When orthorhombic K2As3 (Fmmm, No. 69) is calculated with GGA-PBE, the calculated bandgap energy is 0.38 eV.
When monoclinic KCrP2S7 (C2, No. 5) is calculated with r²SCAN, the largest site-resolved magnetic moment is 2.72 μ_B, the magnetisation μ_0M is 0.00 T and the energy of the lowest non-ferromagnetic order relative to the ferromagnetic state is -6 meV per magnetic atom.
We ran LDA on tetragonal NbRu2Al (P4/mmm, No. 123) and found that its density of electronic states g(E) within roughly 0.2 eV on either side of the Fermi level is 0.307 states/eV per atom and its average Fermi velocity is 4.665 10⁵ m/s.
When NaZr2N3 (Immm) is calculated with HSE, the calculated smallest direct gap is 2.01 eV.
When clausthalite (lead selenide) (at 6 gigapascals) is calculated with PET-OMAD-S (machine-learned potential), the Hill shear modulus is 25.40 GPa, the E_Hill is 68.65 GPa, the elastic tensor component C11 is 197.7 GPa, the elastic tensor component C12 is 16.75 GPa, the elastic tensor component C44 is 6.67 GPa and the Voigt-Reuss-Hill Poisson ratio ν_VRH is 0.351. As measured, PbSe (Fm-3m) at ambient pressure has a Young's modulus of 65.2 GPa (300 K, ultrasonic pulse-echo) and a Poisson's ratio of 0.28. As measured, PbSe (clausthalite, Fm-3m) at ambient pressure has a shear modulus of 25.9 GPa. As measured, PbSe (cubic, Fm-3m) at ambient pressure has a C11 of 117.8 GPa (single crystal, 298 K) and a C44 of 16 GPa. As measured, PbSe (rock salt, Fm-3m) at ambient pressure has a C12 of 19.8 GPa (195.8 K).
We ran r²SCAN on orthorhombic K2CrAuF8 (Immm, No. 71) and found that its magnetic moment per atom is 0.25 μB/atom.
When Ba3(ClO4)2Cl4 (Imm2) is calculated with r²SCAN, the crystal density is 3.64 g/cm3, the formation energy with respect to competing phases is 42 meV per atom and the cohesive energy E_c is 3.69 eV per atom.
When La3YSe6 (R-3c) is calculated with HSE, the calculated bandgap energy is 2.01 eV.
When B2 RhAl (Pm-3m) is calculated with r²SCAN, the E_f is -1.17 eV per atom. In experiments on it, the formation enthalpy is -212.7 kJ/mol (powder, direct synthesis calorimetry).
When tetragonal iron chromite (start: r²SCAN) is calculated with DFT (r2SCAN), the band gap of the r2SCAN starting point for G0W0 is 0.63 eV.
When L12 Ni3Ge (Pm-3m, No. 221) is calculated with GGA-PBE, the lowest zone-center optical phonon frequency (negative if imaginary) is 160.1 cm-1.
We ran r2SCAN+rVV10, from the optical spectrum on tetragonal TlCu2S2 (I4/mmm, No. 139) and found that its ħω_p (Drude) is 2.98 eV.
We ran GGA-PBEsol on trigonal BeCdSSe (P3m1, No. 156) and found that its B_0 is 63 GPa.
When cubic tellurium (Pm-3m, No. 221) is calculated with GGA-PBE, the Voigt-Reuss-Hill Poisson ratio ν_VRH is 0.392, the v_L (polycrystal) is 3.196 km/s, the transverse wave speed c_T in a polycrystalline solid is 1.345 km/s and the Θ_D (elastic) is 141.5 K. Experiment gives Te (P3121) a Debye temperature of 153 K (low temperature limit). Experiment gives Te (P3221) a transverse speed of sound of 1.41 km/s (polycrystal, 98% dense, ultrasonic pulse-echo). Experiment gives Te (hexagonal, P3121) a Poisson's ratio of 0.33 and a longitudinal speed of sound of 2610 m/s (293 K).
We ran HSE on Dy2MgO2Cl4 (P-4m2) (remark: 4f levels left out) and found that its calculated bandgap energy is 5.91 eV.
We ran VASP (PBEsol) on 4H-SiC with aluminum and tin doping concentrations of 10^19.5 and 10^19.5 cm^-3, respectively, grown at 2175 °C and anion share 0.5 and found that its log10 of the hole concentration in cm⁻³ is 18.75, its log₁₀ solid solubility (cm⁻³) is 20.61 and its supersaturation in energy terms is 1.13 eV.